Calculated properties

tetragonal Pt₄Zn₃Ge₅ (P4̄m2)
functional: DFT (r2SCAN)
density: 10.51 g/cm³
E_hull (compound itself excluded from the hull): 57 meV/atom
cohesive energy: 4.23 eV atom⁻¹
total density of states (TDOS) at EF: 0.39 per eV per atom

LiBC2 (Amm2)
functional: r2SCAN+rVV10
density: 2.12 g/cm³
cohesive energy: 6.13 eV atom⁻¹
total density of states (TDOS) at EF: 0.029 per eV per atom

cubic Pt₆BeB (Fm3̄m), non-spin-polarized
functional: DFT (r2SCAN)
density: 14.15 g/cm³
cohesive energy: 5.14 eV atom⁻¹
total density of states (TDOS) at EF: 1.40 per eV per atom

monoclinic NaAu(IO₃)₄ (C2)
functional: DFT (r2SCAN)
density: 5.28 g/cm³
E_hull (compound itself excluded from the hull): 15 meV/atom
cohesive energy: 2.85 eV atom⁻¹

monoclinic TiVO₄ (P2₁)
functional: r2SCAN+rVV10
density: 4.45 g/cm³
E_hull (compound itself excluded from the hull): 20 meV/atom
cohesive energy: 6.55 eV atom⁻¹

ErNi4Cd (F-43m)
functional: DFT (PBE)
density: 9.93 g/cm³
E_hull (compound itself excluded from the hull): -54 meV/atom
total density of states (TDOS) at EF: 0.74 per eV per atom

defect chalcopyrite cadmium gallium sulfide (I4̄)
functional: DFT (PBE)
density: 3.82 g/cm³
E_hull (compound itself excluded from the hull): -27 meV/atom
cohesive energy: 3.30 eV atom⁻¹
experimental value: density = 4.03 g/cm³ (defect chalcopyrite)

orthorhombic K₂LiBP₂ (Immm)
functional: r2SCAN+rVV10
density: 1.73 g/cm³
E_hull (compound itself excluded from the hull): 122 meV/atom
cohesive energy: 3.28 eV atom⁻¹

tetragonal LaRhP (I4₁md)
functional: DFT (r2SCAN)
density: 7.35 g/cm³
total density of states (TDOS) at EF: 0.53 per eV per atom

PtSe2 (P-3m1)
functional: DFT (r2SCAN)
density: 8.40 g/cm³
E_hull (compound itself excluded from the hull): -114 meV/atom
cohesive energy: 4.04 eV atom⁻¹
experimental value: density = 9.53 g/cm³

Cr3Si-type Nb₃Sb
functional: DFT (r2SCAN)
density: 9.045 g/cm³
average nearest-neighbor distance: 2.717 Å
lattice constant a: 5.278 Å
average distance from the Sb site to its 12 nearest neighbors: 2.951 Å
experimental value: density = 9.126 g/cm³ (β-W), a = 5.26 Å (powder)

orthorhombic Rb₃NCl₆ (Immm)
functional: DFT (r2SCAN)
density: 2.41 g/cm³
cohesive energy: 2.87 eV atom⁻¹

ZrCCl8 (P-1), no spin
functional: r2SCAN+rVV10
density: 2.45 g/cm³
cohesive energy: 3.62 eV atom⁻¹

orthorhombic NbSi (Cmcm)
functional: DFT (r2SCAN)
density: 6.55 g/cm³
cohesive energy: 6.15 eV atom⁻¹
total density of states (TDOS) at EF: 0.521 per eV per atom

rhombohedral YBiTe₃ (R3̄m)
functional: r2SCAN+rVV10
density: 6.47 g/cm³
E_hull (compound itself excluded from the hull): 37 meV/atom
experimental value: YBiTe3 (Bi2Te2S type, R-3m): density = 6.7 g/cm³ (X-ray density)

orthorhombic CsMgScSe₂S (Cmcm)
functional: r2SCAN+rVV10
density: 3.94 g/cm³
cohesive energy: 4.33 eV atom⁻¹